Simulation summary

| formula | space group | system | observed | functional | electronic heat capacity coefficient γ [mJ/(mol K²)] |
|---|---|---|---|---|---|
| Pt4Ni | C2/m | - | - | PBEsol+DMFT | 26.910 |
| HfNi4Si4Ta | Cmmm | at 10 GPa | - | PBEsol+DMFT | 10.37 |
| CoFe2Zr3 | P4/mmm | - | - | PBEsol+DMFT | 19.854 |
| Nb2Pt2Se5Te3 | P3m1 | - | - | PBEsol+DMFT | 20.21 |
| L12 Co3Ti | Pm-3m | +0.75% biaxial strain in the (001) plane | - | PBEsol+DMFT | 24.144 |
| AgGePd2Si2Y3 | Amm2 | - | - | PBEsol+DMFT | 13.257 |
| AgNb | Pm-3m | - | - | PBEsol+DMFT | 4.578 |
| Cu8Ru | I4/mmm | - | - | PBEsol+DMFT | 17.388 |
| AlCo4Cu3 | Cm | - | - | PBEsol+DMFT | 56.344 |
| Cr2B | I4/mcm | +1% uniaxial strain along [001] | Cr2B (Fddd): Sommerfeld coefficient = 11.1 mJ/(mol K²) (from 2 to 10 K, from the heat capacity, on a polycrystal) | PBEsol+DMFT | 7.722 |
| Cr2MoN4W | P-6m2 | (11-20) surface plane, 7.0 Å film | - | PBEsol+DMFT | 33.024 |
| Ag3Al4Co | C222 | - | - | PBEsol+DMFT | 9.872 |
| Ti6PtAs2 | P-62m | - | - | PBEsol+DMFT | 22.068 |
| AlCo2Ga | Fm-3m | - | - | PBEsol+DMFT | 5.352 |
| CaCl6Rh | R-3 | +2.25% shear strain between [0001] and [11-20] | - | PBEsol+DMFT | 31.072 |
| Co2Mo | Immm | +3% biaxial strain in the (001) plane | - | PBEsol+DMFT | 24.387 |
| SSeV | R-3m | - | - | PBEsol+DMFT | 9.183 |
| TiSn2S2Te2Se2 | C2/m | - | - | PBEsol+DMFT | 7.452 |
| Co8Pd | I4/mmm | +1% biaxial strain in the (001) plane | - | PBEsol+DMFT | 170.82 |
| CsSe3V | C2221 | - | - | PBEsol+DMFT | 3.045 |
| La2Ir3NiAs2P2 | P2 | 2 + 2 superlattice | - | PBEsol+DMFT | 16.42 |
| AuNi2Sn2 | P3m1 | at 12 GPa | - | PBEsol+DMFT | 4.920 |
| BPd3 | P6322 | - | - | PBEsol+DMFT | 3.216 |
| MoSi4W | P4/nmm | +1% biaxial strain in the (001) plane | - | PBEsol+DMFT | 0.924 |
| ReV | Pm-3m | - | - | PBEsol+DMFT | 2.916 |
| VMnFeAl | F-43m | - | - | PBEsol+DMFT | 17.344 |
| N2S6V | R3 | - | - | PBEsol+DMFT | 12.735 |
| CoRh2Se4 | C2/m | - | - | PBEsol+DMFT | 15.995 |
| GaNi6Ti | P4/mmm | on the lattice of CoNi6Ga | - | PBEsol+DMFT | 18.936 |
| VFeSb | P63/mmc | +3% uniaxial strain along [1-100], other dimensions held | - | PBEsol+DMFT | 19.245 |
| C6NbSc3Ta2 | C2/m | - | - | PBEsol+DMFT | 4.24 |
| CoCu4Ru3 | Amm2 | on the lattice of Ru3Rh4Co | - | PBEsol+DMFT | 61.000 |